DFT results

1. CuAu-ordered CuInS2 [P-4m2]: r2SCAN+rVV10 mean atomic volume 20.9 Å³/atom; vs observed: CuInS2 (I-42d): volume = 21.22 Å³/atom (diffraction)
2. zinc blende ZnS [F-43m, No. 216], under biaxial strain of +0.8% in the (110) plane: Stillinger-Weber (force field) mean atomic volume 19.9 Å³/atom; vs observed: unstrained ZnS (F-43m): volume = 19.78 Å³/atom (diffraction)
3. TlY2CsSe4 [P-6m2, No. 187]: DFT-LDA mean atomic volume 28.5 Å³/atom
4. MgGa2HfN4 [P2/m]: PET-MAD-S 1.6 (machine-learned potential) mean atomic volume 10.2 Å³/atom
5. Ge3SSeTe [Imm2]: GGA-PBEsol mean atomic volume 22.5 Å³/atom
6. Pb2Pd3S2 [R-3m, No. 166]: r²SCAN mean atomic volume 20.8 Å³/atom
7. β-Al2Ca3N4: r2SCAN+rVV10 mean atomic volume 13.2 Å³/atom; vs observed: volume = 13.42 Å³/atom (293 K, diffraction)
8. Cd2ZnSSe2 [Cmc21]: r²SCAN mean atomic volume 25.4 Å³/atom
9. MnVB4 [P6/mmm, No. 191]: r²SCAN mean atomic volume 7.8 Å³/atom
10. K5H4Br [R-3m, No. 166]: PET-MAD-S 1.6 (machine-learned potential) mean atomic volume 25.3 Å³/atom
11. Al2GaIn2As5 [Imm2, No. 44]: GGA-PBEsol mean atomic volume 24.8 Å³/atom
12. ZnBa4O [Cmcm, No. 63]: r²SCAN mean atomic volume 44.9 Å³/atom